When Rb2WO4 (C2/m, Z = 4, diffraction) is measured, the volume of the conventional unit cell is 570.6 Å³.
Researchers measured YRh5 (P6/mmm, Z = 1) and found that its volume of the conventional unit cell is 98.29 Å³.
When SnH13C6SN3 (Pna21, Z = 4, 100 K, diffraction) is measured, the volume of the conventional unit cell is 1013 Å³.
Researchers measured Lu (P63/mmc, 2 atoms per cell, diffraction) and found that its volume of the conventional unit cell is 59.39 Å³.